Q: What does HSE06 hybrid DFT give for monoclinic Cd2ScNbO6 (P21/c, No. 14)?
A: The calculated Eg^dir is 4.26 eV and the calculated energy gap including spin-orbit interaction is 4.26 eV.

Task: estimate the HSE06 hybrid DFT result for orthorhombic La3TiO6 (Cmc21, No. 36).
Answer: calculated Eg^dir 1.76 eV

Task: estimate the HSE06 hybrid DFT result for NaNiHP2O7 (P-1).
Answer: calculated Eg^dir 5.92 eV

Task: estimate the HSE06 hybrid DFT result for cubic Fr2LiYI6 (Fm-3m, No. 225).
Answer: calculated Eg^dir 4.00 eV, calculated energy gap including spin-orbit interaction 3.77 eV and calculated lowest direct bandgap including spin-orbit interaction 3.77 eV

Q: What does HSE06 hybrid DFT give for orthorhombic Ta2MoO8 (Cmm2, No. 35)?
A: The calculated Eg^dir is 2.86 eV.

Task: estimate the HSE06 hybrid DFT result for Cd4ZnTe5 (R3m).
Answer: calculated Eg^dir 1.57 eV
In experiments on Cd4ZnTe5 (alloy, F-43m), the band gap is 1.57 eV (300 K, optical transmission cut-on).

Q: What does HSE06 hybrid DFT give for monoclinic MnAl2VS5 (Pm, No. 6)?
A: The calculated Eg^dir is 1.76 eV.

Q: What does HSE06 hybrid DFT give for Mn3FeCr2(PO4)6 (P1)?
A: The calculated Eg^dir is 2.77 eV.

Q: What does HSE06 hybrid DFT give for monoclinic C11H15NO2 (P21, No. 4)?
A: The calculated Eg^dir is 5.35 eV and the calculated energy gap including spin-orbit interaction is 5.31 eV.

Task: estimate the HSE06 hybrid DFT result for Rb3CeF8 (I4/mmm).
Answer: calculated Eg^dir 0.43 eV

Q: What does GW (G₀W₀@r²SCAN) give for orthorhombic LaTaO4?
A: The calculated Eg^dir is 5.65 eV, the QP weight at the VBM is 0.76, the QP weight at the CBM is 0.81, the calculated energy gap including spin-orbit interaction is 5.41 eV and the calculated lowest direct bandgap including spin-orbit interaction is 5.60 eV.

Task: estimate the HSE06 hybrid DFT result for Hf4O5N2 (I4cm).
Answer: calculated Eg^dir 4.22 eV

Task: estimate the HSE06 hybrid DFT result for tetragonal Sr2CoN2 (I4/mmm, No. 139).
Answer: calculated Eg^dir 2.35 eV

Task: estimate the HSE06 hybrid DFT result for LiOsF6 (R-3).
Answer: calculated Eg^dir 3.67 eV

Task: estimate the HSE06 hybrid DFT result for monoclinic Cs2Li3I5 (C2/m, No. 12).
Answer: calculated Eg^dir 4.96 eV, calculated energy gap including spin-orbit interaction 4.67 eV and calculated lowest direct bandgap including spin-orbit interaction 4.67 eV

Task: estimate the HSE06 hybrid DFT result for Li2GeSe3 (Imm2).
Answer: calculated Eg^dir 1.61 eV and calculated energy gap including spin-orbit interaction 1.53 eV

Q: What does HSE06 hybrid DFT give for AuI (P42/ncm)?
A: The calculated Eg^dir is 3.51 eV.

Task: estimate the HSE06 hybrid DFT result for trigonal AgZnRuF6 (P-31c, No. 163).
Answer: calculated Eg^dir 2.67 eV